AgNb₃O₈ (Ibam), C(O), 8j site at (0.01, 0.17, 0) by r2SCAN with HSE06 band edges (remark: further charges may be stable) → unpaired electrons (charge +4) 0.00, unpaired electrons (charge +3) 1, unpaired electrons (charge +2) 0.00, unpaired electrons (charge -2) 0.00
Ga₂Mg₅Sn₂ (Cmce) by r2SCAN meta-GGA → plasma frequency 4.81 eV, rms Fermi velocity 7.13 ×10⁵ m/s, resistivity times mean free path 16.3 ×10⁻¹⁶ Ω m², lowest plasma frequency 3.29 eV, highest plasma frequency 5.44 eV, resistivity times mean free path along best axis 13.2 ×10⁻¹⁶ Ω m²
beta-indium monoselenide by rev-vdW-DF2 → computed band gap 0.22 eV; vs experiment: band gap 1.27 eV (300 K, optical absorption)
AuCr₄Se₈ (F4̄3m) by r2SCAN meta-GGA → magnetisation 0.43 T, spin polarisation at Fermi level 25 %